DFT (r2SCAN) run on YInGa₂N₄ (I4̄, tetragonal), -1.2% biaxial strain in the (001) plane finished: volume per atom = 13.8 Å³/atom
DFT (PBEsol) run on Ba₂La₄S₅O₃ (Cm, monoclinic) finished: volume per atom = 26.5 Å³/atom
rVV10 run on C₂₆H₂₆Br₂N₂O₃ (P1̄, triclinic) finished: volume per atom = 10.2 Å³/atom
CHGNet 0.3.0 (machine-learned potential) run on keatite (SiO₂), -0.75% uniaxial strain along [001] finished: volume per atom = 14.7 Å³/atom; vs measured: unstrained SiO2 (P43212): volume 13.22 Å³/atom (293 K, diffraction)
hybrid DFT (HSE06) run on CaNi₃ZnAl (P2/m, monoclinic), -1.5% uniaxial strain along [100] finished: volume per atom = 14.9 Å³/atom
DFT (PBEsol) run on InAl₂P₂As (I4̄m2, tetragonal), -1.2% uniaxial strain along [110] finished: volume per atom = 22.7 Å³/atom
DFT (r2SCAN) run on Li₇Pt₂Ag₉Sn₆ (P3m1, trigonal) finished: volume per atom = 17.4 Å³/atom
DFT (r2SCAN) run on ScNiAs (F4̄3m, cubic) finished: volume per atom = 16.3 Å³/atom
DFT (r2SCAN) run on La₂YMg₃ (P4/mmm, tetragonal) finished: volume per atom = 30.1 Å³/atom
BLYP run on TiC (P63/mmc) finished: volume per atom = 11.1 Å³/atom; vs measured: TiC (Fm-3m): volume 10.13 Å³/atom (diffraction)
DFT (LDA) run on Hf₇AlN₂ (Fm3̄m, cubic) finished: volume per atom = 16.8 Å³/atom
hybrid DFT (HSE06) run on forsterite (Mg₂SiO₄) (Pnma, orthorhombic) finished: volume per atom = 10.3 Å³/atom; vs measured: volume 10.37 Å³/atom (298 K, diffraction)
r2SCAN+rVV10 run on NaTl4Br5 (Immm) finished: volume per atom = 33.8 Å³/atom
DFT (PBEsol) run on FeSbSe (P2₁/c, monoclinic), +1.2% biaxial strain in the (001) plane finished: volume per atom = 17.8 Å³/atom
DFT (PBEsol) run on Na₃CrMo₂O₆ (C2/m, monoclinic) (remark: not the ground state) finished: volume per atom = 10.2 Å³/atom
DFT (r2SCAN) run on Nb₃Cr₂In (P1̄, triclinic) finished: volume per atom = 17.2 Å³/atom
DFT (r2SCAN) run on ordered CuSe₀.₂₅S₀.₇₅ (Pmn2₁, orthorhombic) finished: volume per atom = 17.9 Å³/atom
DFT (r2SCAN) run on HfPdCuIn (F-43m) finished: volume per atom = 16.8 Å³/atom
DFT (r2SCAN) run on Sr5O3 (P-3) finished: volume per atom = 26.4 Å³/atom
DFT (r2SCAN) run on TaZn2Al5 (C2/m) finished: volume per atom = 15.8 Å³/atom
r2SCAN+D3(BJ) run on orthorhombic antiperovskite Ba₃GeO finished: volume per atom = 30.6 Å³/atom
DFT (r2SCAN) run on Zr₆CAs (R3̄, rhombohedral) finished: volume per atom = 20.3 Å³/atom
DFT (r2SCAN) run on MgAu₁₂Zn₆ (R3̄, rhombohedral) finished: volume per atom = 16.4 Å³/atom
r2SCAN+rVV10 run on BaTi8S16 (P-3m1) finished: volume per atom = 21.6 Å³/atom